DFT results

Compound & Space group & Case & Functional & Remark & Result & experimental value \\
\hline
Ba6PdS5 & C2/m & at 300 K & r²SCAN+rVV10 & - & lattice thermal conductivity 4.0 W/(m K); isotopically pure lattice thermal conductivity 4.0 W/(m K); lattice thermal conductivity in 100 nm grains 2.2 W/(m K); lattice thermal diffusivity 3.3 mm²/s; isochoric heat capacity 1.22 MJ/(m³ K); heat capacity weighted anharmonic linewidth percent of frequency 2.0 & - \\
BaNiF₄ & #36 & evaluated at temperature T = 300 K & r²SCAN+U & - & lattice thermal conductivity 1.5 W/(m K); isotopically pure lattice thermal conductivity 1.5 W/(m K); lattice thermal conductivity in 100 nm grains 1.2 W/(m K); lattice thermal diffusivity 0.61 mm²/s; isochoric heat capacity 2.51 MJ/(m³ K); heat capacity weighted anharmonic linewidth percent of frequency 6.8 & - \\
NiVO₄ & #12 & evaluated at temperature T = 600 K & r²SCAN+U & - & lattice thermal conductivity 4.9 W/(m K); isotopically pure lattice thermal conductivity 4.9 W/(m K); lattice thermal conductivity in 100 nm grains 3.7 W/(m K); lattice thermal diffusivity 1.5 mm²/s; isochoric heat capacity 3.39 MJ/(m³ K); heat capacity weighted anharmonic linewidth percent of frequency 4.6 & - \\
Sr3Mn2O6 & I4/mmm & at 300 K & r²SCAN+U & - & lattice thermal conductivity (a) 6.6 W/(m K); lattice thermal conductivity (b) 6.6 W/(m K); lattice thermal conductivity (c) 4.2 W/(m K) & - \\
TiOCl & Pmmn & at 600 K & r²SCAN+U+rVV10 & - & lattice thermal conductivity 4.8 W/(m K); isotopically pure lattice thermal conductivity 4.8 W/(m K); lattice thermal conductivity in 100 nm grains 3.8 W/(m K); lattice thermal diffusivity 2.1 mm²/s; isochoric heat capacity 2.29 MJ/(m³ K); heat capacity weighted anharmonic linewidth percent of frequency 5.7 & - \\
Li4Be3(PO4)3Br & P-43n & at 600 K & DFT-r2SCAN & - & lattice thermal conductivity 4.9 W/(m K); isotopically pure lattice thermal conductivity 4.9 W/(m K); lattice thermal conductivity in 100 nm grains 3.4 W/(m K); lattice thermal diffusivity 1.6 mm²/s; isochoric heat capacity 3.08 MJ/(m³ K); heat capacity weighted anharmonic linewidth percent of frequency 2.7 & - \\
BaTa2O6 & C2/m & at 300 K & DFT-r2SCAN & - & lattice thermal conductivity (a) 4.0 W/(m K); lattice thermal conductivity (b) 6.9 W/(m K); lattice thermal conductivity (c) 2.8 W/(m K) & - \\
NiTaO₄ & #109 & evaluated at temperature T = 600 K & r²SCAN+U & - & lattice thermal conductivity (a) 3.7 W/(m K); lattice thermal conductivity (b) 3.7 W/(m K); lattice thermal conductivity (c) 4.7 W/(m K) & - \\
SrWON₂ & #29 & evaluated at temperature T = 300 K & DFT-r2SCAN & - & lattice thermal conductivity 5.8 W/(m K); isotopically pure lattice thermal conductivity 5.8 W/(m K); lattice thermal conductivity in 100 nm grains 4.5 W/(m K); lattice thermal diffusivity 2.4 mm²/s; isochoric heat capacity 2.45 MJ/(m³ K); heat capacity weighted anharmonic linewidth percent of frequency 1.6 & - \\
La₄N₂Te₃ & #62 & evaluated at temperature T = 300 K & r²SCAN+rVV10 & - & lattice thermal conductivity (a) 1.2 W/(m K); lattice thermal conductivity (b) 1.8 W/(m K); lattice thermal conductivity (c) 1.3 W/(m K) & - \\
ordered GeSe₀.₅S₀.₅ & #11 & evaluated at temperature T = 300 K & r²SCAN+rVV10 & - & lattice thermal conductivity 4.2 W/(m K); isotopically pure lattice thermal conductivity 4.4 W/(m K); lattice thermal conductivity in 100 nm grains 3.1 W/(m K); lattice thermal diffusivity 2.4 mm²/s; isochoric heat capacity 1.75 MJ/(m³ K); heat capacity weighted anharmonic linewidth percent of frequency 1.3 & - \\
Cs₂LiLa(BO₃)₂ & #57 & evaluated at temperature T = 300 K & DFT-r2SCAN & - & lattice thermal conductivity 0.94 W/(m K); isotopically pure lattice thermal conductivity 0.95 W/(m K); lattice thermal conductivity in 100 nm grains 0.82 W/(m K); lattice thermal diffusivity 0.51 mm²/s; isochoric heat capacity 1.85 MJ/(m³ K) & - \\
MgAlCrO4 & Imma & at 300 K & r²SCAN+U & - & lattice thermal conductivity 42 W/(m K); isotopically pure lattice thermal conductivity 42 W/(m K); lattice thermal conductivity in 100 nm grains 18 W/(m K); lattice thermal diffusivity 15 mm²/s; isochoric heat capacity 2.86 MJ/(m³ K); heat capacity weighted anharmonic linewidth percent of frequency 0.56 & - \\
CaSnRuO₆ & #163 & evaluated at temperature T = 300 K & DFT-r2SCAN & metallic, and in good metals electrons carry most of the heat; the lattice part leaves out scattering by electrons, so may be too high & lattice thermal conductivity (a) 5.3 W/(m K); lattice thermal conductivity (b) 5.3 W/(m K); lattice thermal conductivity (c) 2.8 W/(m K) & - \\
CuRhAsO₆ & #163 & evaluated at temperature T = 300 K & DFT-r2SCAN & - & lattice thermal conductivity 7.9 W/(m K); isotopically pure lattice thermal conductivity 7.9 W/(m K); lattice thermal conductivity in 100 nm grains 6.1 W/(m K); lattice thermal diffusivity 2.6 mm²/s; isochoric heat capacity 3.05 MJ/(m³ K); heat capacity weighted anharmonic linewidth percent of frequency 2.0 & - \\
BaTiO₃ & #15 & evaluated at temperature T = 300 K & DFT-r2SCAN & - & lattice thermal conductivity (a) 1.2 W/(m K); lattice thermal conductivity (b) 1.2 W/(m K); lattice thermal conductivity (c) 2.5 W/(m K) & BaTiO3 (P4mm): thermal conductivity 5.5 W/(m K) (in the basal plane, 300 K, steady state), thermal conductivity 2.6 W/(m K) (single crystal, along c, 295 K, frequency-domain thermoreflectance) \\
Ba2YInO5 & Cmc21 & at 300 K & DFT-r2SCAN & - & lattice thermal conductivity (a) 3.9 W/(m K); lattice thermal conductivity (b) 1.8 W/(m K); lattice thermal conductivity (c) 1.6 W/(m K) & - \\
Na₃Fe(PO₄)₂ & #15 & evaluated at temperature T = 300 K & r²SCAN+U & - & lattice thermal conductivity (a) 2.1 W/(m K); lattice thermal conductivity (b) 1.9 W/(m K); lattice thermal conductivity (c) 1.6 W/(m K) & - \\
PbSe & Cm & at 300 K & r²SCAN+rVV10 & - & lattice thermal conductivity (a) 0.65 W/(m K); lattice thermal conductivity (b) 0.92 W/(m K); lattice thermal conductivity (c) 0.76 W/(m K) & PbSe (Fm-3m): thermal conductivity 0.017 W/(cm K) (298 K, lattice part); PbSe (cubic, Fm-3m): thermal conductivity 1.7 W/(m K) (single crystal, 300 K) \\
Zn₃As₂O₆ & #14 & evaluated at temperature T = 300 K & DFT-r2SCAN & - & lattice thermal conductivity (a) 1.4 W/(m K); lattice thermal conductivity (b) 2.4 W/(m K); lattice thermal conductivity (c) 1.2 W/(m K) & - \\
Eu₂BN₂Br & #166 & evaluated at temperature T = 600 K & DFT-r2SCAN & - & lattice thermal conductivity (a) 2.3 W/(m K); lattice thermal conductivity (b) 2.3 W/(m K); lattice thermal conductivity (c) 1.3 W/(m K) & - \\
Y2MnSnO6 & R3 & at 600 K & r²SCAN+U & - & lattice thermal conductivity (a) 3.8 W/(m K); lattice thermal conductivity (b) 3.8 W/(m K); lattice thermal conductivity (c) 3.5 W/(m K) & - \\
LiInF₄ & #60 & evaluated at temperature T = 300 K & DFT-r2SCAN & - & lattice thermal conductivity 3.2 W/(m K); isotopically pure lattice thermal conductivity 3.2 W/(m K); lattice thermal conductivity in 100 nm grains 2.7 W/(m K); lattice thermal diffusivity 1.1 mm²/s; isochoric heat capacity 3.00 MJ/(m³ K); heat capacity weighted anharmonic linewidth percent of frequency 3.5 & - \\
Nb₅Si₃ & #140 & evaluated at temperature T = 600 K & DFT-r2SCAN & metallic, and in good metals electrons carry most of the heat; by r2SCAN, their part is 29 W/(m K) at 300 K; the lattice part leaves out scattering by electrons, so may be too high & lattice thermal conductivity 13 W/(m K); isotopically pure lattice thermal conductivity 13 W/(m K); lattice thermal conductivity in 100 nm grains 7.5 W/(m K); lattice thermal diffusivity 5.4 mm²/s; isochoric heat capacity 2.48 MJ/(m³ K); heat capacity weighted anharmonic linewidth percent of frequency 0.91 & - \\
La2Ti2O7 & C2/m & at 600 K & DFT-r2SCAN & - & lattice thermal conductivity (a) 2.9 W/(m K); lattice thermal conductivity (b) 1.5 W/(m K); lattice thermal conductivity (c) 1.9 W/(m K) & - \\
La₂Ag₂O₂TeSe & #99 & evaluated at temperature T = 300 K & DFT-r2SCAN & - & lattice thermal conductivity (a) 1.8 W/(m K); lattice thermal conductivity (b) 1.8 W/(m K); lattice thermal conductivity (c) 0.58 W/(m K) & - \\
AgCuAl₂Te₄ & #82 & evaluated at temperature T = 600 K & r²SCAN+rVV10 & - & lattice thermal conductivity 1.7 W/(m K); isotopically pure lattice thermal conductivity 1.7 W/(m K); lattice thermal conductivity in 100 nm grains 1.1 W/(m K); lattice thermal diffusivity 1.2 mm²/s; isochoric heat capacity 1.43 MJ/(m³ K); heat capacity weighted anharmonic linewidth percent of frequency 4.7 & - \\
PbGaO(BO₃) & #62 & evaluated at temperature T = 600 K & DFT-r2SCAN & - & lattice thermal conductivity (a) 1.4 W/(m K); lattice thermal conductivity (b) 2.3 W/(m K); lattice thermal conductivity (c) 1.7 W/(m K) & - \\
PtGeS₃ & #12 & evaluated at temperature T = 300 K & r²SCAN+rVV10 & - & lattice thermal conductivity 20 W/(m K); isotopically pure lattice thermal conductivity 21 W/(m K); lattice thermal conductivity in 100 nm grains 10 W/(m K); lattice thermal diffusivity 12 mm²/s; isochoric heat capacity 1.68 MJ/(m³ K); heat capacity weighted anharmonic linewidth percent of frequency 0.56 & - \\
SrNb₂O₄ & #57 & evaluated at temperature T = 300 K & DFT-r2SCAN & - & lattice thermal conductivity (a) 29 W/(m K); lattice thermal conductivity (b) 8.8 W/(m K); lattice thermal conductivity (c) 25 W/(m K) & - \\
RbAu₃S₂ & #164 & evaluated at temperature T = 300 K & r²SCAN+rVV10 & - & lattice thermal conductivity (a) 0.48 W/(m K); lattice thermal conductivity (b) 0.48 W/(m K); lattice thermal conductivity (c) 0.38 W/(m K) & - \\
Sr2O(CN2) & R-3m & at 300 K & DFT-r2SCAN & - & lattice thermal conductivity 4.5 W/(m K); isotopically pure lattice thermal conductivity 4.5 W/(m K); lattice thermal conductivity in 100 nm grains 3.4 W/(m K); lattice thermal diffusivity 2.4 mm²/s; isochoric heat capacity 1.88 MJ/(m³ K); heat capacity weighted anharmonic linewidth percent of frequency 3.8 & - \\